Computed values

monoclinic Cs₂K₂NaReO₆ (C2/m) by DFT-r2SCAN -> per-atom electron population of the occupied Cs(5p) states 5.9, occupied Cs 5p band center relative to the valence band maximum -7.62 eV, per-atom electron population of the occupied K(3p) states 6.0, occupied K 3p band center relative to the valence band maximum -12.34 eV, per-atom electron population of the occupied Re(5d) states 3.8, occupied Re 5d band center relative to the valence band maximum -4.19 eV
tetragonal vanadium monotelluride (VTe) (P4/nmm) by r2SCAN+rVV10 -> separation of the two highest valence bands in the VBM spin channel 0.87 eV
tetragonal NbRu₅NiAl₅ (I-4m2), neutral Al-site vacancy (site 3 of 3), 24-atom cell by optB86b-vdW -> density of states within about 0.4 eV of the Fermi energy 0.638 states/eV per atom
rhombohedral Ba₂CuAu₆Ge (R-3m) by DFT-r2SCAN -> interband contribution to ε2 at 0.5 eV 44, interband contribution to ε2 at 0.75 eV 30, interband contribution to ε2 at 1 eV 24, interband contribution to ε2 at 1.25 eV 19, interband contribution to ε2 at 1.5 eV 17, interband contribution to ε2 at 2 eV 11
cubic MnFeRuSi (F-43m) by DFT-r2SCAN -> manganese 3d density of states at the Fermi energy per eV per manganese atom 0.48, iron 3d density of states at the Fermi energy per eV per iron atom 1.00, ruthenium 4d density of states at the Fermi energy per eV per ruthenium atom 0.50, silicon 3p density of states at the Fermi energy per eV per silicon atom 0.12
triclinic Ba₂Sc₂(B₂O₅)(BO₃)₂ (P-1) by DFT-r2SCAN -> volume 12.4 Å³ per atom; vs measured: Ba2Sc2(B2O5)(BO3)2 (C2/c): volume 12.30 Å³/atom (diffraction)
(01-18) rhombohedral CoGaSn surface (R-3m), no spin by DFT-r2SCAN -> surface energy 1.05 J/m^2
trigonal PtP₂O₆F₂ (P-3) by DFT-r2SCAN -> r2SCAN Eg w/o SOC 2.97 eV